First-principles data

formula; space group; system; functional; remark; result; experimental value
NdAsO4; I41/a; -; r²SCAN; -; "volumetric mass density 6.16 g cm⁻³; formation energy with respect to competing phases -186 meV atom⁻¹"; -
copper cadmium gallium sulfide (CuCdGaS3); Cm, No. 8; -; r²SCAN; -; ε∞ (r2SCAN) 7.16; -
MnBa2TeO6; Fm-3m, No. 225; transition: Néel; r2SCAN linear response; -; "θCW (linear response) -271 K; energy width of the spin-wave dispersion from a linear-response (LR) calculation 21 meV; magnon velocity from linear response 13.1 km s⁻¹"; Curie-Weiss temperature -168 K (from the magnetic susceptibility, on a powder)
ScPb; I41/amd; -; r²SCAN; -; "volumetric mass density 8.64 g cm⁻³; cohesion energy 3.95 eV atom⁻¹; density of states at the Fermi energy 0.311 per eV per atom"; -
(H3O)Cl3·H2O; Cm; -; r²SCAN; -; E_form -0.8 eV atom⁻¹; -
TiIF3; P4/nmm, No. 129; -; r2SCAN+D4; -; mean atomic volume 19 Å³/atom; -
AcSi2P2N7; Pmn21, No. 31; -; r²SCAN; -; bulk modulus B 131 GPa; -
ScCoH6; C2/m; -; r²SCAN; -; "volumetric mass density 3.50 g cm⁻³; formation energy with respect to competing phases 35 meV atom⁻¹; cohesion energy 3.11 eV atom⁻¹"; -
calcium nickel oxide (CaNiO3); R-3, No. 148; -; HSE; -; theoretical minimum vertical gap between the valence and conduction bands 3.00 eV; -
NiPtAg2Co4; P4/mmm; -; PET-OMat-S (machine-learned potential); -; lowest optical phonon frequency at Γ (imaginary shown as negative) -98.36 cm-1; -
perovskite MgKF3; Pm-3m, No. 221; -; GGA-PBEsol; -; "lowest optical phonon frequency at Γ (imaginary shown as negative) 143.2 cm-1; directionally averaged lattice thermal conductivity κL at 300 K 6.033 W/m·K; average lattice thermal conductivity of the isotopically pure crystal at 300 K 6.082 W/m·K"; thermal conductivity 10 W/(m K) (295 K)
lanthanum magnesium titanium oxide (La2MgTiO6); P21/m, No. 11; -; r²SCAN; -; net magnetic moment μ 0.0 μB per atom; -
LaAcPt2Si2; P-6m2; -; isotropic Eliashberg theory in PBEsol; -; isotropic Migdal–Eliashberg critical temperature 7.2 K; -
rubidium manganese palladium chloride (Rb2MnPdCl6); P4/mmm, No. 123; -; r2SCAN+U; -; "largest local moment 4.37 Bohr magnetons; μ0M 0.00 T; energy of the lowest non-ferromagnetic order relative to the ferromagnetic state -62 meV per magnetic atom"; -
ordered Cs0.75Li0.25F; Pm-3m, No. 221; -; GGA-PBE; -; "direction-averaged optical dielectric constant 2.232; long-wavelength refractive index n∞ averaged over polarisation directions 1.494; birefringence Δn (ne − no) 0.000"; -
titanium vanadium tin sulfide (TiVSn2S8); C2/m, No. 12; -; MACE-MPA-0 (machine-learned potential); -; lowest optical phonon frequency at Γ (imaginary shown as negative) -77.14 cm-1; -
omega-phase Ti; -; -; GGA-PBE; without LO-TO splitting; top zone-centre optical mode 215 cm-1; -
lithium magnesium nickel oxide (Li2Mg5Ni3O10); P-1, No. 2; -; r²SCAN; -; "volumetric mass density 4.42 g cm⁻³; formation energy with respect to competing phases 37 meV atom⁻¹; cohesion energy 4.90 eV atom⁻¹; density of states at the Fermi energy 0.26 per eV per atom"; -
B11 AgTi; P4/nmm, No. 129; +1.5% biaxial strain in the (001) plane; GGA-PBEsol; -; "lattice constant a 2.910 Å; length of lattice vector c 7.936 Å; volumetric mass density 7.695 g cm⁻³; average nearest-neighbor distance ⟨dNN⟩ 2.826 Å; shortest Ag–neighbor distance in the first coordination shell 2.883 Å; longest center-to-vertex distance in the Ag coordination polyhedron 2.910 Å"; unstrained AgTi (tP4, P4/nmm): a = 4.11 Å
thallium gallium phosphide (TlGa4P5); I-4, No. 82; -; r2SCAN+rVV10; -; "volumetric mass density 4.98 g cm⁻³; formation energy with respect to competing phases 53 meV atom⁻¹; cohesion energy 3.59 eV atom⁻¹"; -
rock salt LiCl; -; at 2.5 GPa; PET-OMAD-S (machine-learned potential); without LO-TO splitting; top zone-centre optical mode 234 cm-1; LiCl (Fm-3m): highest zone-centre phonon 201 cm⁻¹ (film, far-infrared transmission)
intermetallic LaZn; Pm-3m, No. 221; at 6 GPa; GGA-PBE; -; "DOS within ~0.2 eV of EF 0.945 states/eV per atom; average Fermi velocity 4.632 10⁵ m/s"; -
BaZrSe3; Pm-3m; -; r2SCAN+rVV10; -; net magnetic moment μ 0.0 μB per atom; -
ScCN2Br; Pmma, No. 51; -; r²SCAN; -; "volumetric mass density 3.01 g cm⁻³; formation energy with respect to competing phases 69 meV atom⁻¹; cohesion energy 5.60 eV atom⁻¹"; -
Ba2N; R-3m; +3% biaxial strain in the (0001) plane; GGA-PBEsol; -; "lattice constant a 4.046 Å; length of lattice vector c 22.23 Å; volumetric mass density 4.564 g cm⁻³; average nearest-neighbor distance ⟨dNN⟩ 2.749 Å; shortest Ba–neighbor distance in the first coordination shell 2.749 Å; longest center-to-vertex distance in the Ba coordination polyhedron 2.749 Å"; unstrained Ba2N (R-3m): a = 4.029, c = 22.425 Å (293 K, diffraction)
indium niobium oxide (In3NbO6); P312, No. 149; -; r²SCAN; -; "volumetric mass density 5.13 g cm⁻³; cohesion energy 5.08 eV atom⁻¹"; -
cesium thulium sulfide (CsTmS2); R-3m, No. 166; -; r2SCAN+rVV10; -; mean atomic volume 28 Å³/atom; -
zinc blende AlAs; -; -; GW (G0W0@PBE); -; theoretical band-gap energy 2.0 eV; band gap 2.16 eV (cubic, indirect)
magnesium iron germanide (MgFe2Ge2); I4/mmm, No. 139; -; r²SCAN; -; "volumetric mass density 6.05 g cm⁻³; cohesion energy 3.76 eV atom⁻¹; density of states at the Fermi energy 0.416 per eV per atom"; -
In3AlGa2P3As3; Cm; (010) surface, 12.2 Å film; PBEsol+D3; doubtful: it includes the strain energy of another functional's geometry; specific surface energy 0.7 J/m²; -
yttrium scandium gallium nitride (YScGaN3); P3m1, No. 156; -; PBE0; -; theoretical minimum direct band gap 3.682 eV; -
T2-Al2MgC2; -; -; GGA-PBEsol; -; "lowest optical phonon frequency at Γ (imaginary shown as negative) 220.7 cm-1; directionally averaged lattice thermal conductivity κL at 300 K 18.00 W/m·K; κ_lat ⊥ c at 300 K 19.99 W/m·K; lattice thermal conductivity in the c direction at 300 K 14.01 W/m·K; average lattice thermal conductivity of the isotopically pure crystal at 300 K 18.47 W/m·K"; -